First-principles data

According to DFT (PBE), rock-salt ZnO has a calculated direct gap E_g,dir of 2.022 eV. In experiments on ZnO (P63mc), the band gap is 3.37 eV (powder, 10 K, photoluminescence).
At the DFT (r2SCAN) level, rhombohedral Th2O2NF (space group R-3m) shows a mean atomic volume of 15.2 Å³/atom.
At the derived from the RPA on formation and cohesion (on PBEsol's orbitals) level, hexagonal YNbN2 (space group P6_3/mmc) shows a RPA formation energy per N atom of -3.11 eV.
According to PBE+D3(BJ), a sheet of monoclinic Sb4As3Br3 (space group C2/m) (2 layers) has a cleaving energy of 0.38 J/m².